Calculated properties

Na2SrV3O9 (P21/c)
functional: hybrid DFT (HSE06)
theoretical band gap: 3.47 eV

Ru3CoNb2 (Cmmm, no. 65)
functional: DFT (r2SCAN)
theoretical band gap: 0.00 eV

TcSe3O4 (Pm, no. 6)
functional: r²SCAN+rVV10
theoretical band gap: 0.13 eV

bismuthinite (Bi2S3) (Pnma), on the r2SCAN+rVV10 structure
functional: evGW0
theoretical band gap: 2.02 eV
expt.: band gap = 1.3 eV (orthorhombic)

Cd3MnSe4 (P-42m, no. 111), constrained to the MnHg3Se4 lattice
functional: HISS
theoretical band gap: 2.21 eV

InGeTe3 (P2_1/m, no. 11)
functional: hybrid DFT (HSE06)
theoretical band gap: 0.00 eV

Tl3Sn2TaS6 (C2/m)
functional: hybrid DFT (HSE06)
theoretical band gap: 0.87 eV

A15 Mo3Si (Pm-3n, no. 223), under uniaxial strain of -4.5% in the [001] direction
functional: hybrid DFT (HSE06)
theoretical band gap: 0.00 eV
expt.: unstrained Mo3Si (Pm-3n): band gap = 0 eV (a metal, no gap)

NiLu2O5 (P2_12_12_1, no. 19)
functional: r²SCAN+U
theoretical band gap: 0.62 eV

B1 BaO
functional: PBEsol+SOC
theoretical band gap: 1.89 eV
expt.: band gap = 4.2 eV (single crystal)

Ag2Ba2SeTeF2 (P4mm, no. 99)
functional: SCAN
theoretical band gap: 1.66 eV

PaCe2Tl3S6 (C2/m, no. 12)
functional: hybrid DFT (HSE06)
theoretical band gap: 0.00 eV

Ga4Fe5Cd3S16 (P1, no. 1)
functional: hybrid DFT (HSE06)
theoretical band gap: 2.15 eV

TiNa2F6 (P-31m, no. 162)
functional: hybrid DFT (HSE06)
theoretical band gap: 7.12 eV

ScBeCsSe3 (Cmcm, no. 63)
functional: hybrid DFT (HSE06)
theoretical band gap: 2.57 eV

NdTe2 (P4/nmm, no. 129)
functional: hybrid DFT (HSE06)
remark: 4f levels left out
theoretical band gap: 0.00 eV
expt.: band gap = 0.48 eV

PaOTe (P4/nmm, no. 129)
functional: hybrid DFT (HSE06)
theoretical band gap: 0.44 eV

PbSrTeO6 (P312, no. 149)
functional: TASK
theoretical band gap: 2.91 eV

AgLiF2 (P6_3/mmc, no. 194)
functional: PBEsol+D3(BJ)
theoretical band gap: 1.60 eV

SnCl3 (C2/m, no. 12)
functional: LMBJ
theoretical band gap: 3.89 eV

ordered YAs0.25P0.75 (Cmmm, no. 65)
functional: hybrid DFT (HSE06)
theoretical band gap: 0.00 eV

C22H18 (P-1, no. 2)
functional: r²SCAN+rVV10
theoretical band gap: 3.22 eV

MnCaAs2 (Fmm2, no. 42)
functional: hybrid DFT (HSE06)
theoretical band gap: 0.00 eV

PdTlSe2 (R-3m, no. 166)
functional: hybrid DFT (HSE06)
theoretical band gap: 0.62 eV